{"compound": "LaY₂Cd", "space_group": "P4/mmm, no. 123", "method": "GGA-PBEsol", "lowest Γ-point phonon frequency excluding acoustic modes (imaginary reported as negative) [cm⁻¹]": 77.41}
{"compound": "La₂PbTiO₆", "space_group": "R-3, no. 148", "method": "rSCAN", "remark": "doubtful", "CBM effective mass [mₑ]": 1.05}
{"compound": "K3NaPb2O6", "space_group": "C2/m", "method": "r²SCAN", "E_hull [meV per atom]": 0.0, "E_coh per atom [eV per atom]": 3.64, "ρ_calc [g/cm³]": 5.88, "spin-orbit-corrected formation energy per atom [eV per atom]": -1.404}
{"compound": "FeRh₂Zn", "space_group": "P4/mmm, no. 123", "method": "PBEsol+DMFT", "largest long-lived d-shell local moment in the paramagnetic state [μB]": 2.898, "largest equal-time local magnetic moment of any d shell [μB]": 3.051}
{"compound": "AgScP₂Se₆", "space_group": "P-31c, no. 163", "method": "r²SCAN and r²SCAN+rVV10", "high-frequency dielectric constant": 7.61, "phonon contribution to the static permittivity": 4.24, "RI": 2.76, "birefringence δ": 0.600, "sub-bandgap reflectance": 0.219, "electronic polarizability α_e [Å³ per formula unit]": 39.9}
{"compound": "Rb₃WO₃F₃", "space_group": "R3, no. 146", "system": "with the lattice vectors of K₃WO₃F₃", "method": "r²SCAN+D3(BJ)", "lowest Γ-point phonon frequency excluding acoustic modes (imaginary reported as negative) [cm⁻¹]": 48.68, "mean electronic dielectric constant ε_∞": 2.589, "orientationally averaged refractive index in the long-wavelength limit": 1.609, "birefringence (n_e − n_o)": -0.065}
{"compound": "Fe₅Ga₃Sn₂", "space_group": "Cmcm, no. 63", "method": "r²SCAN", "J_s [T]": 0.90, "spin polarization of the density of states at the Fermi level [%]": -42}
{"compound": "c-boron nitride", "system": "compare: structure", "method": "RPBE", "RPBE equilibrium volume [Å³ per atom]": 6.05, "formation energy computed using the RPBE functional [eV per atom]": -1.006, "measured": "volume = 5.91 Å³/atom (diffraction), formation enthalpy = -266.8 kJ/mol, or -1.383 eV/atom (cubic (c-BN), 298 K, fluorine combustion calorimetry)"}
{"compound": "KBa₂SbO₅", "space_group": "Immm, no. 71", "method": "revPBE0", "calculated E_g^dir [eV]": 5.049}
{"compound": "Cmc21 MoP2(010) on Fm-3m NaF(100)", "method": "r²SCAN+rVV10", "smallest cross-interface atomic separation [Å]": 3.07, "interfacial dipole energy [eV]": 0.40}
{"compound": "RbMgLiTe2", "space_group": "I-4m2", "method": "HSE", "calculated E_g^dir [eV]": 3.238, "hole conductivity effective mass (directional harmonic mean) [mₑ]": 0.780}
{"compound": "YAgBi₂S₅", "space_group": "Cmc2₁, no. 36", "method": "r²SCAN+rVV10", "calculated direct gap E_g^dir [eV]": 0.97, "calculated E_g (with SOC) [eV]": 0.66}
{"compound": "K₂ZnP₂O₇ (potassium zinc pyrophosphate)", "space_group": "P4₂/mnm, no. 136", "method": "r²SCAN", "electric field gradient V_zz at Zn [×10²¹ V/m²]": 4.61, "(V_xx − V_yy)/V_zz at the Zn site": 0.00, "Zn quadrupolar coupling constant C_Q (absolute value) [MHz]": 13.6, "frequency of the uppermost Zn NQR line [MHz]": 4.08, "electric field gradient V_zz at P [×10²¹ V/m²]": 6.25, "(V_xx − V_yy)/V_zz at the P site": 0.42}
{"compound": "ZrTi₃As₄", "space_group": "P3m1, no. 156", "method": "r²SCAN", "ratio of absorption cross-section to particle volume for a small sphere suspended in water at wavelengths of 400 to 700 nm [μm²/μm³]": 15, "ratio of absorption cross-section to particle volume for a small sphere suspended in water at wavelengths of 700 to 1350 nm [μm²/μm³]": 5.6}
{"compound": "Rb₂PtAuO₄", "space_group": "Amm2, no. 38", "method": "HSE", "max. abs. magnetic moment per Pt atom (within atomic spheres) [μB]": 0.40, "max. abs. magnetic moment per O atom (within atomic spheres) [μB]": 0.22}
{"compound": "defect chalcopyrite cadmium gallium selenide", "space_group": "I-4, no. 82", "method": "r²SCAN+rVV10", "average Cd Bader charge [e]": 0.80, "average Ga Bader charge [e]": 1.07, "average Se Bader charge [e]": -0.74}
{"compound": "Ba₃ScAlO₆", "space_group": "Cmmm, no. 65", "method": "HSE12s", "remark": "doubtful: it includes the strain energy of another functional's geometry", "E − E(Cmcm ordering) [meV per atom]": 2.891}
{"compound": "Sc₆CoRu", "space_group": "I4/mmm, no. 139", "method": "r²SCAN", "formation enthalpy [eV per atom]": -0.23}
{"compound": "rock salt nickel(II) oxide", "method": "B3LYP", "remark": "in its own antiferromagnetic order", "net spin moment [μ_B/atom]": 0.00}
{"compound": "Sc₃Zr₃MnTe₂", "space_group": "P-62m, no. 189", "method": "r²SCAN", "net spin moment [μ_B/atom]": 0.00}
{"compound": "Y₄Ge₃S₁₂", "space_group": "R3c, no. 161", "method": "r²SCAN", "per-atom electron population of the occupied Y(4d) states": 1.7, "per-atom electron population of the occupied Ge(4s) states": 1.2, "centroid of the occupied Ge 4s PDOS (E_VBM = 0) [eV]": -10.01, "per-atom electron population of the occupied Ge(4p) states": 2.2, "per-atom electron population of the occupied S(3p) states": 4.7, "centroid of the occupied S 3p PDOS (E_VBM = 0) [eV]": -2.33}
{"compound": "MgZr5Sb3", "space_group": "P63/mcm", "method": "r²SCAN", "zirconium 4d density of states at the Fermi energy per eV per zirconium atom": 0.73, "antimony 5s density of states at the Fermi energy per eV per antimony atom": 0.008, "antimony 5p density of states at the Fermi energy per eV per antimony atom": 0.10}
{"compound": "hexagonal LiPd(10-11)/cubic LaAlO₃(110) interface", "method": "r²SCAN+rVV10 with HSE06 band edges", "remark": "this method failed a lab check: a barrier's change between two metals on one substrate", "electron Schottky barrier [eV]": 0.903, "hole Schottky barrier [eV]": 3.97}
{"compound": "AgBiCo₂F₈", "space_group": "Cmmm, no. 65", "method": "r²SCAN+U", "E_hull [meV per atom]": 89, "ρ_calc [g/cm³]": 5.57, "spin-orbit-corrected formation energy per atom [eV per atom]": -2.119}